Simulation summary

Q: What does r2SCAN+rVV10 give for amorphous Si51Mg49 oxide (remark: a learned potential made the glass)?
A: The S_vib(300 K) is 1.78 k_B per atom and the energy of zero-point motion is 91.8 meV per atom.

Q: What does PBEsol+DMFT give for Ni₂Pd₄AgBi (P4/mmm, tetragonal)?
A: The Sommerfeld coefficient γ is 76.376 mJ/(mol K²).

Task: estimate the PBEsol result for LiPdIn2 (Fm-3m).
Answer: softest optical mode frequency at q = 0 (negative if unstable) 124.1 cm⁻¹, average linear CTE at 300 K 19.38 ppm/°C, thermodynamic Grüneisen parameter γ_th at 300 K 2.123, Cp (300 K) 97.84 J/(mol K) and entropy (298.15 K) 151.12 J/(mol K)

Task: estimate the r²SCAN result for SrPd₂Au₃ (P6/mmm, hexagonal).
Answer: hull distance 0.0 meV per atom, crystal binding energy relative to isolated atoms 3.92 eV/atom, N(E_F) 0.26 per eV per atom, bare electronic specific heat coefficient γ 3.72 mJ/(mol K²), density ρ 12.26 g/cc and energy of formation including the spin-orbit interaction -0.553 eV/atom

Task: estimate the r²SCAN result for HfTi3Bi2 (C2/m).
Answer: hull distance 103 meV per atom, crystal binding energy relative to isolated atoms 4.30 eV/atom, N(E_F) 0.52 per eV per atom, bare electronic specific heat coefficient γ 7.32 mJ/(mol K²), density ρ 8.79 g/cc and energy of formation including the spin-orbit interaction -0.109 eV/atom

Task: estimate the PBEsol+DMFT result for TiRhNi₂ (P4/mmm, tetragonal).
Answer: Sommerfeld coefficient γ 17.732 mJ/(mol K²)

Q: What does r2SCAN+rVV10 give for amorphous Si62H38 at 1.868 g/cm³ (remark: a learned potential made the glass)?
A: The S_vib(300 K) is 1.88 k_B per atom and the energy of zero-point motion is 116 meV per atom.

Task: estimate the PBEsol result for Ge.
Answer: average linear CTE at 300 K 6.367 ppm/°C, thermodynamic Grüneisen parameter γ_th at 300 K 0.766, Cp (300 K) 23.24 J/(mol K) and entropy (298.15 K) 32.38 J/(mol K)
When Ge (Fd-3m) is measured, the linear thermal expansion coefficient is 6.1 10⁻⁶/K (273 to 373 K), the Grüneisen parameter is 0.8 (thermal Grüneisen parameter), the heat capacity is 23.4 J/(mol K) (diamond, 298 K) and the standard entropy is 7.45 cal/(mol K) (298 K).

Task: estimate the r²SCAN result for Nb2VAuN (P4/mmm).
Answer: hull distance 67 meV per atom, crystal binding energy relative to isolated atoms 5.80 eV/atom, N(E_F) 0.83 per eV per atom, bare electronic specific heat coefficient γ 9.85 mJ/(mol K²), density ρ 10.26 g/cc and energy of formation including the spin-orbit interaction -0.671 eV/atom

Q: What does r²SCAN give for Sr5Ag2In (I4/mcm)?
A: The hull distance is 0.0 meV per atom, the crystal binding energy relative to isolated atoms is 2.47 eV/atom, the N(E_F) is 0.63 per eV per atom, the bare electronic specific heat coefficient γ is 11.92 mJ/(mol K²) and the density ρ is 4.35 g/cc.

Task: estimate the r²SCAN result for Y5BSe4 (I4/m).
Answer: hull distance 15 meV per atom, crystal binding energy relative to isolated atoms 5.47 eV/atom, N(E_F) 0.30 per eV per atom, bare electronic specific heat coefficient γ 7.2 mJ/(mol K²) and density ρ 5.50 g/cc

Q: What does PET-OMAD-S (machine-learned potential) give for MoRh (P-6m2)?
A: The softest optical mode frequency at q = 0 (negative if unstable) is 139.4 cm⁻¹, the average linear CTE at 300 K is 12.49 ppm/°C, the CTE perpendicular to c at 300 K is 19.15 ppm/°C, the linear thermal expansion coefficient parallel to the c axis at 300 K is -0.821 ppm/°C, the thermodynamic Grüneisen parameter γ_th at 300 K is 3.056 and the Cp (300 K) is 49.00 J/(mol K).

Task: estimate the r²SCAN result for RuAl₆ (Cmcm, orthorhombic).
Answer: vibrational entropy S_vib at T = 50 K 10.5 J/(mol K), vibrational entropy S_vib at T = 100 K 44.1 J/(mol K), vibrational entropy S_vib at T = 200 K 118.3 J/(mol K), vibrational entropy S_vib at T = 298 K 176.4 J/(mol K), vibrational entropy S_vib at T = 600 K 290.5 J/(mol K) and vibrational entropy S_vib at T = 1000 K 378.0 J/(mol K)

Q: What does r2SCAN+rVV10 give for a-Si₃₂.₂Mg₁.₇O₆₆.₁ (remark: a learned potential made the glass)?
A: The S_vib(300 K) is 1.70 k_B per atom and the energy of zero-point motion is 104 meV per atom.

Q: What does r²SCAN give for Zr2Rh5InB2 (P4/mbm)?
A: The hull distance is 30 meV per atom, the crystal binding energy relative to isolated atoms is 6.15 eV/atom, the N(E_F) is 0.41 per eV per atom, the bare electronic specific heat coefficient γ is 9.6 mJ/(mol K²) and the density ρ is 9.84 g/cc.

Q: What does PBEsol+DMFT give for CaNiC₂ (Amm2, orthorhombic)?
A: The Sommerfeld coefficient γ is 1.220 mJ/(mol K²).

Task: estimate the r2SCAN, harmonic, at constant volume result for AgCdBeInTe₄ (I4̄, tetragonal).
Answer: C_V(298 K) from r2SCAN harmonic phonons 188.8 J/(mol K)

Task: estimate the r²SCAN result for LaFeGa₆ (P4/mmm, tetragonal).
Answer: hull distance 16 meV per atom, crystal binding energy relative to isolated atoms 3.58 eV/atom, N(E_F) 0.34 per eV per atom, bare electronic specific heat coefficient γ 6.40 mJ/(mol K²) and density ρ 6.87 g/cc

Task: estimate the r2SCAN, harmonic result for Ta₃Au₂C₂ (P3̄m1, trigonal).
Answer: upper-to-lower edge frequency ratio of the lowest phonon band gap (r2SCAN, 1 if no gap) 2.63, r2SCAN ZPE 49.2 meV per atom and entropy of lattice vibrations at 298 K at the r2SCAN level 217.7 J/(mol K)

Q: What does r²SCAN give for ordered InAs₀.₅Sb₀.₅ (Pmm2, orthorhombic)?
A: The softest optical mode frequency at q = 0 (negative if unstable) is 34.61 cm⁻¹, the average linear CTE at 300 K is 5.312 ppm/°C, the thermodynamic Grüneisen parameter γ_th at 300 K is 0.627, the Cp (300 K) is 48.12 J/(mol K) and the entropy (298.15 K) is 83.10 J/(mol K).

Task: estimate the PBEsol+DMFT result for SrRu₂O₆ (P3̄1m, trigonal).
Answer: Sommerfeld coefficient γ 9.594 mJ/(mol K²)

Task: estimate the r²SCAN result for SrFeZnGa₂ (P4/mmm, tetragonal).
Answer: hull distance 146 meV per atom, crystal binding energy relative to isolated atoms 2.97 eV/atom, N(E_F) 0.12 per eV per atom, bare electronic specific heat coefficient γ 1.45 mJ/(mol K²) and density ρ 5.66 g/cc

Task: estimate the r2SCAN, quasi-harmonic to first order, at constant pressure, with the electrons' part, if any result for YAP (YAlO₃).
Answer: constant-pressure heat capacity C_p at 300 K computed with the r2SCAN functional 91.5 J/(mol K)
Experimentally, it has a heat capacity of 91.3 J/(mol K) (298 K, quoted from Aggarwal et al.).

Task: estimate the r²SCAN result for La₂Pt₃Ge (Fmmm, orthorhombic).
Answer: hull distance 33 meV per atom, crystal binding energy relative to isolated atoms 5.95 eV/atom, N(E_F) 0.36 per eV per atom, bare electronic specific heat coefficient γ 5.04 mJ/(mol K²), density ρ 11.32 g/cc and energy of formation including the spin-orbit interaction -1.127 eV/atom

Task: estimate the r2SCAN+U result for KBaMnO₄ (Pnma, orthorhombic).
Answer: isochoric heat capacity C_V at T = 50 K 43.4 J/(mol K), isochoric heat capacity C_V at T = 100 K 85.4 J/(mol K), isochoric heat capacity C_V at T = 200 K 123.2 J/(mol K), isochoric heat capacity C_V at T = 298 K 141.4 J/(mol K), isochoric heat capacity C_V at T = 600 K 163.1 J/(mol K) and isochoric heat capacity C_V at T = 1000 K 170.1 J/(mol K)

Task: estimate the r2SCAN+rVV10 result for In12SnBi7 (R-3).
Answer: hull distance 70 meV per atom, crystal binding energy relative to isolated atoms 2.61 eV/atom, N(E_F) 0.41 per eV per atom, bare electronic specific heat coefficient γ 19.4 mJ/(mol K²), density ρ 8.58 g/cc and energy of formation including the spin-orbit interaction 0.030 eV/atom

Q: What does r²SCAN give for Ba₂CuZn₂P₃ (P6₃/mmc, hexagonal)?
A: The vibrational entropy S_vib at T = 50 K is 32.0 J/(mol K), the vibrational entropy S_vib at T = 100 K is 100.8 J/(mol K), the vibrational entropy S_vib at T = 200 K is 208.8 J/(mol K), the vibrational entropy S_vib at T = 298 K is 281.6 J/(mol K), the vibrational entropy S_vib at T = 600 K is 416.8 J/(mol K) and the vibrational entropy S_vib at T = 1000 K is 517.6 J/(mol K).

Task: estimate the r²SCAN result for TaRhIr₂ (P4/mmm, tetragonal).
Answer: hull distance 0.0 meV per atom, crystal binding energy relative to isolated atoms 7.64 eV/atom, N(E_F) 0.34 per eV per atom, bare electronic specific heat coefficient γ 3.20 mJ/(mol K²), density ρ 18.9 g/cc and energy of formation including the spin-orbit interaction -0.726 eV/atom

Task: estimate the PET-MAD, harmonic, on a structure that the potential relaxed and DFT didn't result for RuInAs₂ (Pmn2₁, orthorhombic).
Answer: ω_upper/ω_lower of the lowest phonon gap (MLIP, 1 if none) 1, zero-point vibrational energy (ZPVE) from a machine-learning interatomic potential 30.7 meV per atom and MLIP vibrational entropy S_vib at 298 K 141.6 J/(mol K)

Q: What does r²SCAN give for Au₅Sn with Zn substituted for 4 of the 20 Au atoms and Sb for 1 of the 4 Sn atoms (remark: it fails the test of stability)?
A: The relative formation volume is 1.67 %, the formation enthalpy is -0.0836 eV/atom and the energy relative to competing phases is 0.0687 eV/atom.

Q: What does r²SCAN give for V₂Ni₈Ge (C2/m, monoclinic)?
A: The hull distance is 74 meV per atom, the crystal binding energy relative to isolated atoms is 4.75 eV/atom, the N(E_F) is 0.79 per eV per atom, the bare electronic specific heat coefficient γ is 20.4 mJ/(mol K²) and the density ρ is 8.76 g/cc.

Q: What does r²SCAN give for Ni₂MnGe (Cmcm, orthorhombic)?
A: The hull distance is 45 meV per atom, the crystal binding energy relative to isolated atoms is 4.37 eV/atom, the N(E_F) is 0.30 per eV per atom, the bare electronic specific heat coefficient γ is 2.84 mJ/(mol K²) and the density ρ is 8.05 g/cc.